formula	space group	case	experiment	theory	result
CdPb2O2I2	C2/m, no. 12	-	-	r2SCAN+rVV10	average volume per atom 25 Å³ per atom
Li2Ca4Si4O13	P-1	-	-	r²SCAN	G 49.8 GPa; modulus of elasticity in tension 125 GPa; Poisson's ratio ν 0.26; volumetric mass density 2.90 g/cm3; bulk modulus 84.9 GPa; A^U 0.33
IrY2O6	P42/mnm, no. 136	-	-	r2SCAN shifted to the HSE06 gap	computed optical absorption onset relative to E_g 0.11 eV; threshold energy for direct absorption of 10 per micrometer 2.32 eV; coefficient of direct absorption for 589 nm light 9.0 per μm; ideal solar cell efficiency η (thickness L = 0.5 μm, direct absorption) 23.7 %
C12H12CdO6	C2221	-	-	r2SCAN+rVV10	hull distance 153 meV/atom; cohesive energy (E_coh) 4.96 eV/atom; volumetric mass density 2.06 g/cm3
AgPd2Ca3	P4/mmm, no. 123	-	-	r²SCAN	Re(ε) at 633 nm -12; Im(ε) at 633 nm 6.6
Ti3Cu2O8	C2/m, no. 12	-	-	SevenNet-l3i5 (machine-learned potential)	average volume per atom 11 Å³ per atom
ordered Ga0.6Al0.4P	Imm2, no. 44	with the lattice vectors of Ga3Al2As5	-	HSE	computed direct gap E_g,dir 2.276 eV
CrBaF5	P212121, no. 19	-	-	r2SCAN+U	electron effective mass m_e* along the a direction 20 m0; electron effective mass m_e* along the c direction 33 m0
NiTa2TiSi4	Pmm2, no. 25	-	-	GGA-PBEsol	distance from titanium to the furthest atom in its first coordination sphere 2.886 angstrom
Ca2Pb	Fm-3m	-	Ca2Pb (Pnma): band gap = 0.46 eV (temperature dependence of resistivity)	HSE	computed direct gap E_g,dir 1.209 eV
Mg2SBr2	P-3m1, no. 164	-	-	r2SCAN+rVV10	E_form -1.7 eV/atom
Ti3Mo5	P4/mmm	-	-	PET-OMat-S (machine-learned potential)	average volume per atom 16 Å³ per atom